Q: What does r²SCAN+D3(BJ) give for W$_3$TaS$_7$Te [P3m1]?
A: The lattice parameter along the a axis is 3.247 Å and the unit cell dimension c is 25.16 Å.

Task: estimate the DFT (r2SCAN) result for In$_3$Sr$_7$O$_2$ [Cmmm] (under uniaxial strain of -1% in the [100] direction).
Answer: lattice parameter along the a axis 5.079 Å, unit-cell edge length b 25.53 Å, unit cell dimension c 5.282 Å, volumetric mass density 4.799 g/cm3, average distance from each atom to its closest neighbor 2.775 Å and smallest first-neighbour distance of indium 3.311 Å

Q: What does vdW-DF2 give for B1 AgCl?
A: The lattice parameter along the a axis is 5.785 Å.
In the lab, AgCl (Fm-3m) shows a = 5.554 Å (chlorargyrite).

Q: What does DFT (PBEsol) give for Ge$_4$C [C2/m]?
A: The lattice parameter along the a axis is 19.18 Å, the unit-cell edge length b is 3.672 Å, the unit cell dimension c is 5.282 Å, the volumetric mass density is 5.605 g/cm3, the average distance from each atom to its closest neighbor is 2.103 Å and the conventional unit cell angle β is 105.5 deg.

Task: estimate the r²SCAN+D3(BJ) result for TiSe$_3$ [Cmcm] ((010) plane strained biaxially by +1.2%).
Answer: lattice parameter along the a axis 5.373 Å, unit-cell edge length b 18.45 Å, unit cell dimension c 3.591 Å, volumetric mass density 5.314 g/cm3, average distance from each atom to its closest neighbor 2.456 Å and smallest first-neighbour distance of selenium 2.317 Å

Task: estimate the DFT (PBEsol) result for NpCu4Al8 [I4/mmm] (+1.5% biaxial strain in the (001) plane).
Answer: lattice parameter along the a axis 8.870 Å, unit cell dimension c 5.013 Å, volumetric mass density 5.954 g/cm3, average distance from each atom to its closest neighbor 2.623 Å, smallest first-neighbour distance of neptunium 3.070 Å and maximum first-shell bond length around neptunium 3.377 Å

Q: What does r²SCAN+rVV10 give for SO3 [P21/c]?
A: The lattice parameter along the a axis is 6.060 Å, the unit-cell edge length b is 4.029 Å, the unit cell dimension c is 8.857 Å and the conventional unit cell angle β is 110.0 deg.
Experiment gives SO3 (P21/c) a = 6.2, b = 4.06, c = 9.31 Å (X-ray diffraction, on the paper's own axes).

Task: estimate the LAK result for VCl3 [R-3].
Answer: lattice parameter along the a axis 6.116 Å and unit cell dimension c 17.266 Å
Experimentally, it has a = 6.012 Å (BiI3 type).

Task: estimate the r²SCAN+D3(BJ) result for W₂TiMoS₈ [Pmm2].
Answer: lattice parameter along the a axis 3.193 Å, unit-cell edge length b 12.22 Å and unit cell dimension c 5.578 Å

Task: estimate the r²SCAN+rVV10 result for Ge4SSe3 [Pm] (-2% uniaxial strain along [010]).
Answer: lattice parameter along the a axis 4.604 Å, unit-cell edge length b 3.680 Å, unit cell dimension c 10.89 Å, volumetric mass density 5.035 g/cm3, average distance from each atom to its closest neighbor 2.494 Å and smallest first-neighbour distance of selenium 2.532 Å

Task: estimate the DFT (r2SCAN) result for ordered Ga$_{0.2}$Al$_{0.8}$P$_{0.4}$Sb$_{0.6}$ [Imm2].
Answer: lattice parameter along the a axis 4.158 Å, unit-cell edge length b 20.80 Å and unit cell dimension c 5.880 Å

Task: estimate the r²SCAN+rVV10 result for CrSrO$_4$ [P2$_1$/c].
Answer: lattice parameter along the a axis 6.696 Å, unit-cell edge length b 7.346 Å, unit cell dimension c 8.560 Å and β angle 126.84 deg
Experimentally, it has a = 7.065, b = 7.376, c = 6.741 Å (monazite-type, P21/n setting, powder XRD, on the paper's own axes).

Q: What does DFT (r2SCAN) give for tetragonal Mo$_2$B [I4/mcm]?
A: The lattice parameter along the a axis is 5.538 Å, the unit cell dimension c is 4.751 Å, the volumetric mass density is 9.242 g/cm3, the average distance from each atom to its closest neighbor is 2.375 Å and the average distance from Mo to its 15 nearest neighbors is 2.752 Å.
Experiment gives Mo2B (I4/mcm) a = 5.54, c = 4.74 Å (CuAl2 type (C16)) and a density of 9.31 g/cm³ (CuAl2 type, X-ray density).

Q: What does DFT (r2SCAN) give for MoTiNb$_2$ [P4/mmm] (under uniaxial strain of +1% in the [001] direction)?
A: The lattice parameter along the a axis is 3.204 Å, the unit cell dimension c is 6.694 Å, the volumetric mass density is 7.966 g/cm3, the average distance from each atom to its closest neighbor is 2.789 Å, the smallest first-neighbour distance of titanium is 2.875 Å and the maximum first-shell bond length around titanium is 3.347 Å.

Task: estimate the DFT (r2SCAN) result for hexagonal GeO$_2$.
Answer: lattice parameter along the a axis 4.988 Å, unit cell dimension c 5.675 Å, volumetric mass density 4.262 g/cm3, average distance from each atom to its closest neighbor 1.742 Å, smallest first-neighbour distance of germanium 1.742 Å and maximum first-shell bond length around germanium 1.749 Å
Measurements on it find a = 4.987, c = 5.652 Å (diffraction) and a density of 4.228 g/cm³ (α-quartz type, 298 K).

Task: estimate the DFT (r2SCAN) result for VTiCSi [P$\bar{3}$m1] (under uniaxial strain of -1.6% in the [0001] direction).
Answer: lattice parameter along the a axis 3.011 Å, unit cell dimension c 12.15 Å, volumetric mass density 4.834 g/cm3, average distance from each atom to its closest neighbor 2.186 Å, smallest first-neighbour distance of vanadium 2.041 Å and maximum first-shell bond length around vanadium 2.041 Å

Q: What does r²SCAN+D3(BJ) give for VWMo$_2$Se$_5$Te$_3$ [Pm]?
A: The lattice parameter along the a axis is 5.873 Å, the unit-cell edge length b is 3.391 Å, the unit cell dimension c is 13.46 Å, the volumetric mass density is 7.458 g/cm3, the average distance from each atom to its closest neighbor is 2.554 Å and the conventional unit cell angle β is 90.35 deg.

Q: What does r²SCAN+D3(BJ) give for C$_{23}$H$_{25}$NO$_4$ [P$\bar{1}$]?
A: The lattice parameter along the a axis is 9.486 Å, the unit-cell edge length b is 10.28 Å, the unit cell dimension c is 11.01 Å, the volumetric mass density is 1.287 g/cm3, the average distance from each atom to its closest neighbor is 1.147 Å and the smallest first-neighbour distance of hydrogen is 1.026 Å.

Q: What does DFT (r2SCAN) give for Al6PAs3Sb2 [P3m1]?
A: The lattice parameter along the a axis is 4.094 Å and the unit cell dimension c is 20.28 Å.

Q: What does hybrid DFT (HSE06) give for GaSb [P4$_2$/mnm]?
A: The lattice parameter along the a axis is 7.505 Å, the unit cell dimension c is 4.345 Å, the volumetric mass density is 5.197 g/cm3 and the average distance from each atom to its closest neighbor is 2.647 Å.
As measured, GaSb (zincblende, F-43m) has a density of 5.614 g/cm³.

Q: What does HSE06+D3 give for a sheet of Po$_3$Bi$_2$ (parallel bilayer, Po-on-Po stacking)?
A: The lattice parameter along the a axis is 4.443 Å, the average distance from each atom to its closest neighbor is 3.162 Å, the vertical distance between the top and bottom atoms is 19.28 Å and the vertical separation of the two layer centers is 11.53 Å.

Task: estimate the DFT (r2SCAN) result for Pb$_3$NbTi$_2$Mg$_6$ [C2/m].
Answer: lattice parameter along the a axis 10.72 Å, unit-cell edge length b 6.079 Å, unit cell dimension c 7.538 Å, volumetric mass density 6.463 g/cm3, average distance from each atom to its closest neighbor 3.027 Å and conventional unit cell angle β 91.42 deg

Q: What does hybrid DFT (HSE06) give for PbTlGeO$_3$F [P$\bar{6}$m2] (10 GPa)?
A: The lattice parameter along the a axis is 5.545 Å, the unit cell dimension c is 4.542 Å, the volumetric mass density is 7.567 g/cm3, the average distance from each atom to its closest neighbor is 1.992 Å, the smallest first-neighbour distance of lead is 2.271 Å and the maximum first-shell bond length around lead is 2.271 Å.

Task: estimate the DFT (r2SCAN) result for MoN [P6$_3$/mmc] (4.5 GPa).
Answer: lattice parameter along the a axis 2.834 Å, unit cell dimension c 11.35 Å, volumetric mass density 9.250 g/cm3, average distance from each atom to its closest neighbor 2.148 Å, smallest first-neighbour distance of nitrogen 2.130 Å and maximum first-shell bond length around nitrogen 2.202 Å
In the lab, MoN (hexagonal) at ambient pressure shows a density of 9.18 g/cm³ (theoretical density).

Q: What does PBE+D3 give for Na7Co2O6 [C2/c]?
A: The lattice parameter along the a axis is 14.584 Å, the unit-cell edge length b is 5.700 Å, the unit cell dimension c is 10.488 Å and the β angle is 105.78 deg.

Task: estimate the hybrid DFT (HSE06) result for rock-salt BaS.
Answer: lattice parameter along the a axis 6.405 Å
When it is measured, a = 6.38 Å (cF8).

Q: What does DFT (r2SCAN) give for Zr$_5$Sb$_4$ [P6$_3$/mcm]?
A: The lattice parameter along the a axis is 8.816 Å, the unit cell dimension c is 5.958 Å, the volumetric mass density is 7.811 g/cm3, the average distance from each atom to its closest neighbor is 2.913 Å, the smallest first-neighbour distance of zirconium is 2.885 Å and the maximum first-shell bond length around zirconium is 3.132 Å.

Q: What does DFT (r2SCAN) give for a Re substitutional on Ti in tetragonal TiSrO$_3$ [I4/mcm] (substituted fraction x = 1/8)?
A: The lattice parameter along the a axis is 5.531 Å, the unit cell dimension c is 7.842 Å, the average distance from the dopant site to its 6 nearest neighbors is 1.978 Å and the relative change in mean atomic volume is 0.651 %.

Task: estimate the DFT (r2SCAN) result for AgCuTiF$_8$ [P3m1].
Answer: lattice parameter along the a axis 6.366 Å, unit cell dimension c 4.033 Å, volumetric mass density 4.356 g/cm3, average distance from each atom to its closest neighbor 1.925 Å, smallest first-neighbour distance of fluorine 1.860 Å and maximum first-shell bond length around fluorine 2.025 Å

Task: estimate the DFT (r2SCAN) result for Cu substituting for Rh (site 2 of 3) in La2ScRh4Si3 [C222] (1 in 12).
Answer: lattice parameter along the a axis 5.890 Å, unit-cell edge length b 5.879 Å, unit cell dimension c 10.58 Å, average distance from the dopant site to its 4 nearest neighbors 2.437 Å and relative change in mean atomic volume -0.025 %

Q: What does DFT (r2SCAN) give for Ti5Al2C3 [R-3m]?
A: The lattice parameter along the a axis is 3.064 Å, the unit cell dimension c is 48.52 Å, the volumetric mass density is 4.160 g/cm3, the average distance from each atom to its closest neighbor is 2.256 Å, the smallest first-neighbour distance of carbon is 2.070 Å and the maximum first-shell bond length around carbon is 2.192 Å.
In the lab, Ti5Al2C3 (R-3m) shows a = 3.064, c = 48.23 Å (powder, X-ray diffraction).

Q: What does DFT (r2SCAN) give for Al$_3$Rh$_2$Nb [P4/mmm] ((001) plane strained biaxially by -2%)?
A: The lattice parameter along the a axis is 2.890 Å, the unit cell dimension c is 10.13 Å, the volumetric mass density is 7.454 g/cm3, the average distance from each atom to its closest neighbor is 2.602 Å, the smallest first-neighbour distance of aluminum is 2.548 Å and the maximum first-shell bond length around aluminum is 3.065 Å.